Computed values

With DFT-PBEsol, we obtain for IrPdCuGa (space group F-43m) (at 10 GPa) (remark: without LO-TO splitting) a highest zone-center phonon of 237 cm-1.
Calculations on monoclinic Ba₂Bi₂Si₄O₁₃ (space group C2/c) with DFT-r2SCAN (remark: without LO-TO splitting) yield a highest zone-center phonon of 1067 cm-1.
With PET-MAD-S 1.6 (machine-learned potential), we obtain for monoclinic CsCdGaP₂ (space group C2/m) (remark: without LO-TO splitting) a highest zone-center phonon of 367 cm-1.
With DFT-r2SCAN, we obtain for V2AlC MAX phase (space group P63/mmc) (remark: without LO-TO splitting) a highest zone-center phonon of 701 cm-1.
With DFT-PBEsol, we obtain for orthorhombic GeSiO₄ (space group Cmmm) (external pressure of 8 GPa) (remark: without LO-TO splitting) a highest zone-center phonon of 909 cm-1.
Calculations on chalcopyrite CuInTe₂ with DFT-r2SCAN (remark: without LO-TO splitting) yield a highest zone-center phonon of 170 cm-1.
With r²SCAN+rVV10, we obtain for rhombohedral KErS₂ (space group R3̄m) (remark: without LO-TO splitting) a highest zone-center phonon of 285 cm-1.
In experiments on CdSe (wurtzite, P63mc) at ambient pressure, the zone-centre TO phonon is 172 cm⁻¹ (single crystal, E1). With vdW-DF3-opt1, we obtain for CdSe (space group Fm-3m) (at 1 GPa) (remark: without LO-TO splitting) a highest zone-center phonon of 104 cm-1.
With DFT-r2SCAN, we obtain for Au2GeTe3 (space group Imm2) (remark: without LO-TO splitting) a highest zone-center phonon of 207 cm-1.
Calculations on rhombohedral Be₅STe₄ (space group R3m) (biaxial ε_∥ = -1%, (101̄0) plane) with DFT-PBEsol (remark: without LO-TO splitting) yield a highest zone-center phonon of 604 cm-1.
Calculations on tetragonal RuMoS₄Cl (space group P4/nmm) with vdW-DF2 (remark: without LO-TO splitting) yield a highest zone-center phonon of 464 cm-1.
Calculations on tetragonal SrHg₃Ga (space group I4mm) (ε_[100] = -1.5%, uniaxial) with DFT-PBEsol (remark: without LO-TO splitting) yield a highest zone-center phonon of 182 cm-1.
Calculations on tetragonal CuMn₂InS₄ (space group I4̄2m) with B3LYP (remark: without LO-TO splitting) yield a highest zone-center phonon of 303 cm-1.
Calculations on monoclinic Ba₂PdPtH₈ (space group C2/m) with DFT-PBEsol (remark: without LO-TO splitting) yield a highest zone-center phonon of 2076 cm-1.
Calculations on VRu2Si (space group Fm-3m) (at 10 GPa) with vdW-DF-cx (remark: not the ground state; without LO-TO splitting) yield a highest zone-center phonon of 335 cm-1.
In experiments on V2O5 (Pmmn), the highest zone-centre phonon is 992 cm⁻¹ (Raman spectroscopy). With r²SCAN+rVV10, we obtain for orthorhombic V₂O₅ (space group Cmcm) (remark: without LO-TO splitting) a highest zone-center phonon of 1097 cm-1.